First-principles data

Y on Hf's site next to a vacancy of O in HfSiO4 (I41/amd) was studied in r2SCAN, where its metastable (+1/0) defect level above the top of the valence band equals 2.88 eV and its metastable (0/-1) defect level above the top of the valence band equals 2.63 eV.
Within r2SCAN, Co3MnS4 (P-43m) is found to have a mean atomic volume of 19 Å3/atom.
tetragonal FGe4H5Pd2Rh2Sr5 (#119) was studied in PBEsol, where its net spin moment equals 0.0 μB per atom.
tetragonal AgAl2LaSi (#107) was studied in r2SCAN, where its elastic shear modulus equals 44.3 GPa, its Young's modulus equals 114 GPa, its Poisson's ratio equals 0.28, its density ρ equals 5.42 g/cm3, its incompressibility K equals 88.0 GPa and its universal anisotropy equals 0.79.
orthorhombic Au3Sr (#47) was studied in r2SCAN, where its 4d-projected local density of states at the Fermi level per eV per strontium atom equals 0.24 and its 5d-projected local density of states at the Fermi level per eV per gold atom equals 0.046.
Within HSE06+D3, hexagonal F2Zr (#194) is found to have a computed E_gap of 2.5 eV.
Within r2SCAN, tetragonal Ca2CuLaSr (#123) is found to have a C11 of 43.5 GPa, a C12 of 11.2 GPa, a C13 of 15.6 GPa, a C33 of 49.0 GPa, a C44 of 15.4 GPa and a C66 of 10.1 GPa.
Within r2SCAN, monoclinic BCa2Ir2Sn2 (#12) is found to have an EFG tensor eigenvalue V_zz for Ca of 1.10 ×10²¹ V/m², an asymmetry parameter η of the Ca EFG tensor of 0.29, a magnitude of the Ca quadrupole coupling constant of 1.08 MHz, a maximum calcium nuclear quadrupole resonance (NQR) frequency of 0.230 MHz, an EFG tensor eigenvalue V_zz for Sn of 15.9 ×10²¹ V/m² and an asymmetry parameter η of the Sn EFG tensor of 0.72.
Within r2SCAN, tetragonal CaMn4Si4Zr (#123) is found to have a plasma energy of 2.86 eV, a Fermi velocity v_F (rms) of 3.68 ×10⁵ m/s, an electrical resistivity times electron MFP of 22.8 ×10⁻¹⁶ Ω m², a ħω_p,min of 2.78 eV, an ω_p,max of 3.01 eV and a product of bulk resistivity and mean free path (ρ_0λ) along the optimal axis of 22.7 ×10⁻¹⁶ Ω m².
monoclinic CsS6Sb (#14) was studied in r²SCAN+rVV10, where its EFG tensor eigenvalue V_zz for Cs equals -3.08 ×10²¹ V/m², its asymmetry parameter η of the Cs EFG tensor equals 0.46, its magnitude of the Cs quadrupole coupling constant equals 0.255 MHz, its maximum cesium nuclear quadrupole resonance (NQR) frequency equals 0.054 MHz, its EFG tensor eigenvalue V_zz for Sb equals -27.2 ×10²¹ V/m² and its asymmetry parameter η of the Sb EFG tensor equals 0.09.
Within r²SCAN+rVV10, cubic GeTe is found to have a mean atomic volume of 26 Å3/atom. Measurements on it find a volume of 26.81 Å³/atom (diffraction).
Within r2SCAN, monoclinic CFe6NZn2 (#12) is found to have a net spin moment of 0.0 μB per atom.
Within r²SCAN+SOC, tetragonal BeHg3S4 (#121) is found to have a valence-band spin-splitting energy of 0.00 meV, a spin-splitting coefficient α_VB of 0.21 eV Å and a conduction-band spin splitting of 0.00 meV.
Within Boltzmann equation in PET-MAD, on a structure that the potential relaxed and DFT didn't, triclinic Ba2F34La2Mg11Tl2 (#2) (temperature: 300) is found to have an average κ_L at 300 K (MLIP, BTE) of 1.09 W/m·K, a lattice thermal conductivity along the most conductive direction at 300 K from the Boltzmann transport equation with a machine-learned potential of 1.20 W/m·K, a lattice contribution to the thermal conductivity at 300 K, minimized over direction (Boltzmann equation, ML interatomic potential) of 0.97 W/m·K, a κ_L anisotropy (max/min) at 300 K from the phonon BTE with an ML potential of 1.24, a mean lattice contribution to the thermal conductivity at 300 K with all elements monoisotopic (Boltzmann equation, machine-learnt potential) of 1.09 W/m·K and an average phonon broadening relative to mode frequency at 300 K from the BTE with a machine-learning force field of 4.58 %.
Within a dielectric-dependent hybrid+SOC, the CaHfO3/LaAl0.25Sc0.75O3 heterojunction, strained to Ca0.5Pb0.5SnO3 (001) is found to have a valence band discontinuity ΔE_v (positive if higher in CaHfO3) of -0.490 eV, a computed band gap E_g of CaHfO3 of 6.668 eV and a computed band gap E_g of LaAl0.25Sc0.75O3 of 6.265 eV.
Within r²SCAN+U shifted to the HSE06 gap, triclinic Cr3O14P4 (#2) is found to have a refractive index in the long-wavelength limit of 1.75, an ion-clamped dielectric constant of 3.07, a n at 589 nm of 1.78, a long-wavelength Δn of 0.027, a birefringence at a wavelength of 589 nm of 0.032 and an Abbe number V_d of 39.
Within r2SCAN, cubic CuGaIr2 (#225) is found to have an imaginary dielectric function ε_2 (interband only) at 0.5 eV of 43, an imaginary dielectric function ε_2 (interband only) at 0.75 eV of 43, an imaginary dielectric function ε_2 (interband only) at 1 eV of 22, an imaginary dielectric function ε_2 (interband only) at 1.25 eV of 17, an imaginary dielectric function ε_2 (interband only) at 1.5 eV of 10 and an imaginary dielectric function ε_2 (interband only) at 2 eV of 13.
Within r2SCAN, glassy Cu0.58Zr0.42 (remark: a learned potential made the glass; this method failed its lab check) is found to have a total thermal conductivity κ_tot at 600 K of 9.27 W/m·K.
Within r2SCAN, CsNa2BN2 (I4/mmm) is found to have an elastic shear modulus of 23 GPa and a Young's modulus of 58 GPa.
SrCaF5 (P4/mmm) was studied in r2SCAN, where its (ρλ)_max (worst transport axis) equals 300 ×10⁻¹⁶ Ω m² and its degree of spin polarization of the current equals -100 %.
orthorhombic Ba2CuNpS5 (#36) was studied in r²SCAN+rVV10, where its distance to the convex hull equals 56 meV per atom, its energy of cohesion equals 5.00 eV per atom, its density ρ equals 5.36 g/cm3 and its formation enthalpy with spin-orbit coupling equals -1.793 eV per atom.
Within HSE06, trigonal Ga2MnNi3 (#164) (remark: doubtful) is found to have a mean atomic volume of 12 Å3/atom.
monoclinic InMgSn4 (#12) was studied in r2SCAN, where its intensity reflection coefficient at 450 nm equals 80 %, its intensity reflection coefficient at 550 nm equals 81 %, its intensity reflection coefficient at 633 nm equals 82 % and its intensity reflection coefficient at 650 nm equals 82 %.
Within r²SCAN+rVV10, monoclinic GeHgI4 (#12) is found to have an EFG tensor eigenvalue V_zz for Ge of 0.60 ×10²¹ V/m², an asymmetry parameter η of the Ge EFG tensor of 0.10, a magnitude of the Ge quadrupole coupling constant of 2.86 MHz and a maximum germanium nuclear quadrupole resonance (NQR) frequency of 0.477 MHz.